- W3N4 (Pm-3m, 7 atoms per cell, diffraction): cell volume V (experimental) 70.04 Å³
- Yb2S3 (R-3c, hexagonal axes, Z = 6, 293 K, diffraction): cell volume V (experimental) 714.1 Å³
- CaCu2Si2 (I4/mmm, 10 atoms per cell): cell volume V (experimental) 163.2 Å³
- SiO2 (beta cristobalite, Fd-3m, 24 atoms per cell): cell volume V (experimental) 367.1 Å³
- PbCSNCl (Pnma, Z = 4, 293 K, diffraction): cell volume V (experimental) 414.8 Å³
- Co3S4 (linnaeite, spinel type, Fd-3m, 56 atoms per cell, 298 K, X-ray diffraction): cell volume V (experimental) 830.8 Å³
- LiBH6C4O2F4 (P212121, 72 atoms per cell, 110 K, diffraction): cell volume V (experimental) 740 Å³
- MnF2 (P42/mnm, Z = 2, diffraction): cell volume V (experimental) 78.61 Å³
- SrAgAs (P63/mmc, 6 atoms per cell, powder XRD): cell volume V (experimental) 147.2 Å³
- CaS (NaCl type, Fm-3m, 8 atoms per cell): cell volume V (experimental) 182 Å³
- ZrB2 (C32, P6/mmm, 3 atoms per cell): cell volume V (experimental) 31 Å³
- Ag (cubic, Fm-3m, 4 atoms per cell, 300 K): cell volume V (experimental) 67.92 Å³
- Nb5Ge3 (tetragonal, I4/mcm, 32 atoms per cell, X-ray diffraction): cell volume V (experimental) 530.6 Å³
- Mo3Sb7 (Im-3m, Z = 4, polycrystal, diffraction): cell volume V (experimental) 875.9 Å³
- TmAgGe (hexagonal AlNiZr-type (ordered Fe2P), P-62m, Z = 3, 300 K, powder X-ray diffraction): cell volume V (experimental) 178.2 Å³
- Tb2Te4O11 (C2/c, 68 atoms per cell, diffraction): cell volume V (experimental) 988.9 Å³
- C7H7Cl2CuN7 (P-1, Z = 2, 173 K, diffraction): cell volume V (experimental) 595.1 Å³
- V4Pb7O8F18 (P21/c, Z = 2, 100 K, diffraction): cell volume V (experimental) 1026 Å³
- FePO4 (P3121, Z = 3, 173 K, diffraction): cell volume V (experimental) 245.2 Å³
- CsPH3O3F (P21/c, 36 atoms per cell, diffraction): cell volume V (experimental) 499.1 Å³
- CaCu3Ti4O12 (Im-3, Z = 2, ceramic, XRD): cell volume V (experimental) 404.8 Å³
- ErCu4Al8 (CeMn4Al8 type, I4/mmm, Z = 2): cell volume V (experimental) 386.7 Å³
- KPuP2S7 (P21/c, 44 atoms per cell, diffraction): cell volume V (experimental) 1065 Å³
- YH2 (Fm-3m, 12 atoms per cell, diffraction): cell volume V (experimental) 144.3 Å³